Computed values

Compound & Symmetry & Case & Theory & Remark & Top optical phonon [cm-1] & measured \\
\hline
Pb4SSe3 & Pmmm & - & PET-MAD-S 1.6 (machine-learned potential) & without LO-TO splitting & 174 & - \\
BiSbS3 & C2/m & - & r²SCAN+rVV10 & without LO-TO splitting & 314 & - \\
Ba3 O9 Pt1 Ru1 Y1 & No. 12 & - & r²SCAN & without LO-TO splitting & 803 & - \\
LiCa4B3N6 & Im-3m & on the lattice of LiSr4B3N6 & r²SCAN & without LO-TO splitting & 1666 & - \\
Li3AlH6 & R-3 & - & r²SCAN & without LO-TO splitting & 1665 & highest zone-centre phonon 1604 cm⁻¹ (Raman) \\
Nb & Fddd & at 6 GPa & GFN1-xTB (tight binding) & without LO-TO splitting & 190 & - \\
Ca2 Pt1 Rh3 & No. 166 & - & GGA-PBEsol & without LO-TO splitting & 263 & - \\
Ag4 Ni1 Sn1 & No. 12 & - & MACE-MPA-0 (machine-learned potential) & doubtful: it relaxed to a cell whose proportions differ from the given one's by over 8%; without LO-TO splitting & 160 & - \\
ordered In$_{0.75}$Al$_{0.25}$P$_{0.5}$Sb$_{0.5}$ & No. 156 & - & r²SCAN & without LO-TO splitting & 409 & - \\
NaRhTe2 & R-3m & - & GGA-PBEsol & without LO-TO splitting & 207 & - \\
Mo1 Ni7 & No. 225 & - & MACE-MPA-0 (machine-learned potential) & without LO-TO splitting & 259 & - \\
Pb3CdSnS5 & R3m & - & MACE-MPA-0 (machine-learned potential) & without LO-TO splitting & 249 & - \\